First-principles data

We ran DFT-HSE06 on FeCo3Ni2 (space group Amm2) and found that its calculated band gap is 0.00 eV.
When HfZrGe2O8 (space group I-4) is calculated with PBE0@PBE, the calculated band gap is 6.85 eV.
When ZrSe2 (P-3m1) is measured, the band gap is 1.18 eV. When ZrSe2 (space group P63/mmc) is calculated with DFT-HSE06, the calculated band gap is 0.53 eV.
When NaTbS2 (space group R-3m) is calculated with DFT-HSE06, the calculated band gap is 3.07 eV.
When FePt2Zn (space group Pmmm) is calculated with DFT-HSE06, the calculated band gap is 0.00 eV.
When Au2CsIn3 (space group P-3m1, trigonal) is calculated with DFT-r2SCAN, the calculated band gap is 0.00 eV.
Experimentally, Se2Si (phase not stated) has a band gap of 2.4 eV. We ran DFT (LDA) on Se2Si (space group C2/c, monoclinic) (remark: doubtful: it relaxed to a cell whose proportions differ from the given one's by over 8%) and found that its calculated band gap is 1.32 eV.
When Ag2SrTe2 (space group Pnma, orthorhombic) is calculated with DFT-HSE06, the calculated band gap is 1.44 eV.